Calculated properties

With r2SCAN+U, we obtain for rhombohedral CoRh2TiO6 (cobalt rhodium titanium oxide) (R3) a T_C of 1.0 K, a T_MF of 1.9 K, a Curie-Weiss temperature θ_CW of 1.9 K, a magnon energy bandwidth of 0.59 meV, a spin wave stiffness D of 0.35 meV Å² and an A_exch of 0.00 pJ/m.
In the lab, Ba3Cr2O8 (R-3m) shows a Curie-Weiss temperature of -6.6 K (by magnetic susceptibility, on a polycrystal). With r2SCAN+U, we obtain for Ba3Cr2O8 (C2) a T_C of 15 K, a T_MF of 22 K, a Curie-Weiss temperature θ_CW of 22 K, a magnon energy bandwidth of 20 meV, a spin wave stiffness D of 42 meV Å² and an A_exch of 0.16 pJ/m.
With r²SCAN, we obtain for Rb2IrNb3O12 (R-3m) a T_C of 80 K, a T_MF of 111 K, a Curie-Weiss temperature θ_CW of 111 K and a magnon energy bandwidth of 58 meV.
With r²SCAN, we obtain for cubic Sc6Mg2C (scandium magnesium carbide) (Fm-3m) a T_C of 1.4 K, a T_MF of 8.8 K and a Curie-Weiss temperature θ_CW of 6.2 K.
With r²SCAN, we obtain for orthorhombic CrAsTe (Pca2_1) a T_C of 472 K, a T_MF of 618 K, a Curie-Weiss temperature θ_CW of 618 K, a magnon energy bandwidth of 156 meV, a spin wave stiffness D of 343 meV Å² and an A_exch of 6.3 pJ/m.
With r2SCAN+U, we obtain for Li4CuNi3O8 (C2/m) a T_C of 17 K, a T_MF of 25 K, a Curie-Weiss temperature θ_CW of 2.9 K, a magnon energy bandwidth of 26 meV, a spin wave stiffness D of 81 meV Å² and an A_exch of 0.24 pJ/m.
With r2SCAN+U+rVV10, we obtain for monoclinic CrO(AsO4) (P2_1/c) a T_C of 22 K, a T_MF of 30 K, a Curie-Weiss temperature θ_CW of 30 K, a magnon energy bandwidth of 25 meV, a spin wave stiffness D of 48 meV Å² and an A_exch of 0.25 pJ/m.
Calculations on Rb2VBr2Cl4 (I4/mmm) with r2SCAN+U+rVV10 yield a T_C of 2.9 K, a T_MF of 3.8 K, a Curie-Weiss temperature θ_CW of 3.8 K, a magnon energy bandwidth of 4.2 meV, a spin wave stiffness D of 15 meV Å² and an A_exch of 0.02 pJ/m.
Calculations on monoclinic nickel ultraphosphate (P2_1/c) with r2SCAN+U yield a T_C of 0.56 K, a T_MF of 1.0 K, a Curie-Weiss temperature θ_CW of 1.0 K, a magnon energy bandwidth of 0.50 meV, a spin wave stiffness D of 0.76 meV Å² and an A_exch of 0.00 pJ/m.
Calculations on monoclinic RbBaMnS4 (rubidium barium manganese sulfide) (P2_1/m) with r2SCAN+rVV10 yield a T_C of 22 K, a T_MF of 39 K, a Curie-Weiss temperature θ_CW of 39 K, a magnon energy bandwidth of 24 meV, a spin wave stiffness D of 17 meV Å² and an A_exch of 0.07 pJ/m.
With r²SCAN, we obtain for cubic MgMnCr4Se8 (magnesium manganese chromium selenide) (F-43m) a T_C of 186 K, a T_MF of 289 K, a Curie-Weiss temperature θ_CW of 251 K, a magnon energy bandwidth of 76 meV, a spin wave stiffness D of 70 meV Å² and an A_exch of 1.6 pJ/m.
Calculations on rhombohedral Mn2HfSnO6 (manganese hafnium tin oxide) (R3) with r2SCAN+U yield a T_C of 38 K, a T_MF of 58 K, a Curie-Weiss temperature θ_CW of -88 K and a magnon energy bandwidth of 6.8 meV.